DFT results

## cubic ZrN
r2SCAN results
remark: without LO-TO splitting
highest phonon wavenumber at q = 0 (without LO–TO splitting): 487 cm^-1

## Ag₂ZnSiTe₄ (I4̄)
vdW-DF-C09 results
remark: without LO-TO splitting
highest phonon wavenumber at q = 0 (without LO–TO splitting): 337 cm^-1

## Ga2AlB3N2P4 (Cm)
PET-OMAD-S (machine-learned potential) results
remark: without LO-TO splitting
highest phonon wavenumber at q = 0 (without LO–TO splitting): 900 cm^-1

## Cd₅Mg₂Se₂Te₅ (R3m)
SevenNet-l3i5+D3(BJ) (machine-learned potential) results
remark: without LO-TO splitting
highest phonon wavenumber at q = 0 (without LO–TO splitting): 261 cm^-1

## M-carbon (C) (C2/m)
r2SCAN results
remark: without LO-TO splitting
highest phonon wavenumber at q = 0 (without LO–TO splitting): 1409 cm^-1
experimental value: C (diamond, Fd-3m): highest zone-centre phonon 1333 cm⁻¹ (single crystal, confocal micro-Raman)

## SrZn₄S₅ (C2/m)
MACE-MPA-0 (machine-learned potential) results
remark: without LO-TO splitting
highest phonon wavenumber at q = 0 (without LO–TO splitting): 320 cm^-1

## Er₂OS₂ (P2₁/c)
r2SCAN results
remark: without LO-TO splitting
highest phonon wavenumber at q = 0 (without LO–TO splitting): 538 cm^-1

## Cs₂H₂FCl₃ (Fmm2)
r2SCAN results
remark: without LO-TO splitting
highest phonon wavenumber at q = 0 (without LO–TO splitting): 2832 cm^-1

## GaSnSe3 (P-31m), +1.5% biaxial strain in the (0001) plane
rVV10 results
remark: without LO-TO splitting
highest phonon wavenumber at q = 0 (without LO–TO splitting): 208 cm^-1

## Ta₂Mo₃ (I4/mmm), keeping the W₂Mo₃ lattice
SevenNet-0 (machine-learned potential) results
remark: without LO-TO splitting
highest phonon wavenumber at q = 0 (without LO–TO splitting): 195 cm^-1

## In₂Au₄AsBi (Fmmm), keeping the In₂Au₄SbBi lattice
PBEsol results
remark: without LO-TO splitting
highest phonon wavenumber at q = 0 (without LO–TO splitting): 129 cm^-1

## half-Heusler ErPdBi
PBEsol results
remark: without LO-TO splitting
highest phonon wavenumber at q = 0 (without LO–TO splitting): 132 cm^-1